Experimentally, unstrained NaBiO2 (C2/c) has a volume of 15.60 Å³/atom (diffraction). NaBiO2 (C2/c) (+1.5% uniaxial strain along [001]) was studied in PBE+D4, where its mean atomic volume equals 15.5 Å³/atom.

TaW2Nb (Pmmm) was studied in DFT-PBEsol, where its isotropic aggregate VS equals 2.251 km/s and its Debye temperature ΘD from the average sound velocity equals 296.5 K.

Within DFT-PBEsol, Sr2NH (R-3m) is found to have a GH of 31.52 GPa, a Young's modulus E in the Hill approximation of 76.45 GPa, an elastic constant C11 of 107.9 GPa, an elastic constant C12 of 26.75 GPa and an elastic constant C13 of 20.09 GPa.

Experimentally, MnPO4 (purpurite, Pnma) has a density of 3.4 g/cm³. Within DFT-r2SCAN, MnPO4 (C2/c) is found to have a mass density of 3.78 g/cm3, a decomposition energy ΔEd (compound minus competing phases) of -46 meV/atom and a cohesive energy of 5.29 eV/atom.

Na2CdS2 (P-3m1) was studied in DFT-r2SCAN, where its Fröhlich electron–LO-phonon coupling constant α for the conduction band equals 1.55, its binding energy of the large electron polaron equals 42.9 meV, its clamped-ion dielectric constant ε∞ for polaron modeling equals 4.85, its static dielectric constant used in the polaron calculation equals 16.6 and its mode-averaged longitudinal polar-optical phonon energy equals 27 meV.

Within DFT-r2SCAN, CsCl-type ScAl is found to have a mass density of 3.12 g/cm3, a cohesive energy of 4.28 eV/atom and a DOS(EF) of 0.36 per eV per atom.

Within DFT-r2SCAN, BaMgThO4 (Cmc21) is found to have a formation energy per atom of -3.22 eV/atom.

BaC2O4F2 (Ccce) was studied in DFT-r2SCAN, where its mass density equals 3.58 g/cm3, its decomposition energy ΔEd (compound minus competing phases) equals 149 meV/atom and its cohesive energy equals 5.53 eV/atom.